At the HSE06 level, Si on Zn's site next to a vacancy of Zn in wurtzite ZnO (P63mc) shows a complex binding energy for Si_Zn^{+2} + Va_Zn^{0} -> (Si_Zn-Va_Zn)^{+2} (positive = bound) of 0.85 eV, a complex binding energy for Si_Zn^{+2} + Va_Zn^{-1} -> (Si_Zn-Va_Zn)^{+1} (positive = bound) of 1.57 eV and a complex binding energy for Si_Zn^{+2} + Va_Zn^{-2} -> (Si_Zn-Va_Zn)^{0} (positive = bound) of 2.14 eV.
According to HSE06 + SOC, conduction-band electrons in cubic perovskite CsSrF3 has a Seebeck coefficient S at T = 900 K and doping concentration 1e+18 cm⁻³ of -538 μV/K, a Seebeck coefficient S at T = 900 K and doping concentration 1e+19 cm⁻³ of -342 μV/K and a Seebeck coefficient S at T = 900 K and doping concentration 1e+20 cm⁻³ of -159 μV/K.
At the r2SCAN+rVV10 with HSE06 band edges level, Xe(110) with a Gd2O3(110) overlayer (remark: 4f levels left out) shows a valence band offset Ev(Gd2O3) − Ev(Xe) of 2.43 eV and a conduction band offset Ec(Gd2O3) − Ec(Xe) of 0.85 eV.
At the r2SCAN+rVV10 level, HoAs(100) on Ru5Si3(010) shows a work of separation (WoS) of 2.37 J m⁻², a minimum interfacial distance of 2.39 Å and a ΔΦ (HoAs relative to Ru5Si3) of -0.58 eV.
According to PBEsol, tetragonal FeSbO4 (I4_1md) (on the lattice of FeBiO4) has a calculated band gap of 0.00 eV.
At the HSE06 level, monoclinic Nb2Se9 (C2/c) shows a high-frequency relative permittivity of 7.71, an optical refractive index of 2.78, a n_max − n_min of 0.659, a normal-incidence reflectance below the band gap of 0.221 and an electronic contribution to the polarizability of 47.1 Å³ per formula unit.
At the r2SCAN+U level, monoclinic CuFeAsO6 (C2/c) (at 300 K) shows a lattice thermal conductivity κL of an individual 100 nm crystallite along the a axis of 9.4 W/(m·K), an intragrain lattice thermal conductivity along b for a grain size of 100 nm of 9.5 W/(m·K) and a κL ∥ c (within one 100 nm grain) of 4.8 W/(m·K).
At the r2SCAN + SOC level, rhombohedral NaCr(CO3)2 (R-3) shows a spin part of the magnetisation of 0.34 T.
At the r2SCAN+rVV10 level, trigonal KPbInBr6 (P-31c) shows an average QTAIM charge of K of 0.86 e, an average QTAIM charge of Pb of 1.21 e, an average QTAIM charge of In of 1.55 e and an average QTAIM charge of Br of -0.60 e.
According to PBEsol, PtZn2Cu (Cmmm) (remark: without LO-TO splitting) has an ω_max(Γ) of 239 1/cm.
According to r²SCAN, monoclinic Ca3Ni2Sn4 (C2/m) has a free-carrier plasma energy without interband screening of 3.30 eV, a lowest unscreened intraband plasma energy over electric-field directions of 2.00 eV, a ħω of the lowest plasmon of 13.08 eV, a solar absorptance at zero transmittance of 49 %, a VLT (10 nm film) of 32 % and a width of the hyperbolic frequency range of 0.00 eV.
At the mBJ level, cubic double perovskite Ba2ScTaO6 shows a calculated smallest direct gap of 4.302 eV. When it is measured, the band gap is 4.66 eV (powder, diffuse reflectance).
According to r2SCAN+rVV10, ScGe(111) on Ta2C(0001) has a work of separation (WoS) of 3.77 J m⁻², a minimum interfacial distance of 2.61 Å and a ΔΦ (ScGe relative to Ta2C) of -0.91 eV.
At the HSE06 level, antimony incorporated on the selenium sublattice in orthorhombic CuP2Se (Pbca) shows an acceptor ionization energy (0/−1) of 0.31 eV and a (0/−1) defect level below the bottom of the conduction band of 1.15 eV.
At the r²SCAN level, hexagonal CsAlF4 (P-62m) shows a m* of holes parallel to the (001) plane of 49 mₑ and a hole eff. mass (c direction) of 12 mₑ.
According to AMSET without the carriers' screening of phonons (r2SCAN's bands fitted to HSE06's, with spin-orbit coupling), rhombohedral In2Te2S (R3m) (temperature: 600, bands: hse06, carriers: holes, doping: 19) has a S (AMSET, p = 10¹⁹ cm⁻³, T = 600 K) of 317 μV/K, an AMSET power factor S²σ at optimal hole doping at 600 K of 4.0 μW/(cm K²), a p-type PF_max (AMSET, best axis, 600 K) of 6.0 μW/(cm K²), an AMSET p-type PF_best/PF_worst at 600 K and the optimal doping for the best axis of 89.7 and a maximum p-type thermoelectric figure of merit at 600 K (assumed κL) of 0.22.
At the PBEsol level, α-PbO2 (+0.5% uniaxial strain along [100]) shows a lowest zone-center optical phonon frequency (negative if imaginary) of 77.42 1/cm.
At the r2SCAN+rVV10 level, CaPtO3(110) on tetragonal ZrO2(100) shows a work of separation (WoS) of 2.42 J m⁻², a minimum interfacial distance of 2.03 Å and an interfacial dipole of 0.732 eV.
According to r²SCAN, Ti2AgAl3 (R-3m) has an absorptive part of the interband relative permittivity at 3 eV of 11 and an absorptive part of the interband relative permittivity at 5 eV of 17.
According to r²SCAN, K2AmF7 (C2/c) has an average QTAIM charge of K of 0.91 e, an average QTAIM charge of Am of 2.91 e and an average QTAIM charge of F of -0.68 e.
At the r2SCAN+rVV10 level, C2/c Pd5B2(100) on R-3m KErS2(10-14) (remark: this method failed a lab check: work of separation) shows a work of separation (WoS) of 1.24 J m⁻².
At the r²SCAN level, tetragonal LiPmSmZn (P4mm) shows an atomic volume of 25.8 Å³/atom.
According to r²SCAN, orthorhombic TaNbN2 (Fmmm) has a volumetric mass density of 9.869 g cm⁻³, a mean NN distance of 2.091 Å, a unit-cell parameter a of 8.299 Å, a lattice parameter b of 8.508 Å, a unit-cell parameter c of 8.632 Å and an average distance between Nb and its 4 nearest neighbours of 2.137 Å.
At the r²SCAN level, orthorhombic NaCdVO4 (Cmcm) shows a Pugh ratio (K/G) of 2.54, a longitudinal elastic wave velocity (vl) of 5.59 km s⁻¹, a speed of sound (transverse waves) of 2.84 km s⁻¹, an average sound speed v_avg of 3.18 km s⁻¹, a Debye temperature θD of 399 K and a minimum lattice thermal conductivity of 1.1 W/(m·K).
According to MACE-MPA-0 (machine-learned potential), cubic Ni7Cd (Fm-3m) has a K0 of 173 GPa.
According to HSE06, a random alloy of Bi0.5Sb1.5S3 (Pnma) has a calculated band gap with SOC of 1.71 eV, a calculated smallest direct band-gap energy Eg,dir of 1.96 eV, a calculated band gap bowing parameter of 0.09 eV and an optical bowing coefficient including spin–orbit interaction of 0.44 eV.
At the the study of a defect in HSE06 (with r2SCAN+rVV10's lattice and size correction) level, chlorine at an interstitial site in rhombohedral CsPrSe2 (R-3m) (remark: 4f levels left out) shows a donor level below the CBM (HSE06) of 1.59 eV, an acceptor transition level of the defect above the valence band maximum (HSE06) of 1.03 eV and a min(ET − EV, EC − ET) for the deepest defect level in HSE06 of 1.03 eV.
According to r²SCAN, NiFe2Se4 (C2/m) has an average volume of nickel atoms by Bader partitioning of 10.8 Å3, an average volume of iron atoms by Bader partitioning of 11.2 Å3 and an average volume of selenium atoms by Bader partitioning of 25.9 Å3.
At the r2SCAN+rVV10 level, a (100) slab of triclinic CdC12N2H10Br2 (P-1) (outermost layer Br, subsurface H, from the bulk band edges) shows a VBM depth below vacuum of 7.08 eV.
At the r2SCAN + SOC level, conduction-band electrons in trigonal GeAs4Se7 (P-3m1) (remark: The undoped crystal's own electrons and holes change the coefficient by 10 μV/K or more up to 10¹⁸ per cm³ at 600 K and up to 10¹⁹ at 900 K, and the second set's often at heavier doping and lower temperature too. Those values hang on the gap, and on giving electrons and holes the same relaxation time. r2SCAN usually makes a gap too narrow. HSE06 gives these bands a gap of 0.66 eV) shows a Seebeck coefficient S at T = 600 K and doping concentration 1e+18 cm⁻³ of -254 μV/K, a Seebeck coefficient S at T = 600 K and doping concentration 1e+19 cm⁻³ of -256 μV/K, a Seebeck coefficient S at T = 600 K and doping concentration 1e+20 cm⁻³ of -134 μV/K and a Seebeck coefficient S at T = 600 K and doping concentration 1e+21 cm⁻³ of -102 μV/K.
At the r²SCAN level, neutral oxygen at an interstitial site in triclinic BaCuN (P-1) (36-atom cell, from the pure elements) shows a defect formation enthalpy ΔHf of -2.20 eV.
At the PET-OMAD-S (machine-learned potential) level, Pb2CaSbBr2Cl (P4/mmm) shows a lowest zone-center optical phonon frequency (negative if imaginary) of 19.78 1/cm.